crystal  space group  system  experiment  method  remark  result
trigonal PtNbS3Se  P3m1  -  -  HSE06  -  computed band gap 0.00 eV
rhombohedral PtNi intermetallic  R-3m  ferromagnetic order  Ni0.5Pt0.5 (alloy, Fm-3m): ordered moment 0.28 μB (for Ni, magnetic diffuse neutron scattering)  LDA  -  average DOS within approximately ±0.4 eV of the Fermi level 1.515 states/eV per atom; DOS spin polarization near EF -40.25 %; maximum local spin moment 0.652 Bohr magnetons
PbAt2  -  sheet, two layers, parallel, At over a deeper At  -  r2SCAN+rVV10+SOC  -  interlayer binding energy Eb of the two sheets 0.220 J/m2
monoclinic MgK2I2Br2  C2/m  -  -  HSE06  -  computed band gap 4.58 eV
Ca2Ir2Si  C2/c  -  -  r2SCAN  metallic, and in good metals electrons carry most of the heat  B/G ratio 2.43; longitudinal elastic wave velocity (vl) 4.50 km/s; shear sound velocity 2.32 km/s; mean sound speed 2.60 km/s; characteristic Debye temperature Θ 284 K; minimal lattice thermal conductivity (k_min) 0.69 W/(m K)
orthorhombic Zr3SiC  Cmcm  -  -  r2SCAN  -  rms Fermi velocity 0.43 ×10⁶ m/s; ω_log 24 meV; ħω̄_2 31 meV; λ⟨ω²⟩ 370 meV²; phonon energy at which the cumulative electron-phonon coupling λ(ω) reaches half its total 22 meV; energy of the highest-frequency phonon mode 74 meV
trigonal potassium uranium bromide (K2UBr6)  P-31m  -  -  r2SCAN+rVV10  -  average electron effective mass 17.00 m_e
SrS2O6  R3  -  -  r2SCAN+rVV10 and r2SCAN  -  dimensionless Fröhlich coupling strength for electrons 3.61; electron polaron binding energy Ep 173 meV; hole Fröhlich coupling constant 6.96; effective longitudinal optical phonon frequency 46 meV
monoclinic MoNbHf4C4N2  C2  -  -  HSE06  -  computed band gap 0.00 eV
orthorhombic holmium nickel silicide (Ho2Ni3Si5)  Ibam  -  -  r2SCAN  -  volume-normalized absorption cross section of a small nanosphere in water (400–700 nm) 13 μm²/μm³; volume-normalized absorption cross section of a small nanosphere in water (700–1350 nm) 5.8 μm²/μm³
tetragonal In3NaP2Te2  P-4m2  -  -  PBEsol  -  volumetric mass density 4.620 g cm⁻³; mean nearest-neighbour distance 2.672 Å; a-axis length 4.278 Å; c-axis lattice parameter 13.44 Å; mean bond length between the Na site and its 4 nearest neighbours 3.028 Å
tetragonal copper indium aluminum telluride (Cu2InAlTe4)  I-42m  magnesium-on-aluminum substitution  -  r2SCAN+rVV10 with HSE06 band edges  -  acceptor level (-1/0) above Ev 0.05 eV; acceptor level (-1/0) below Ec 1.15 eV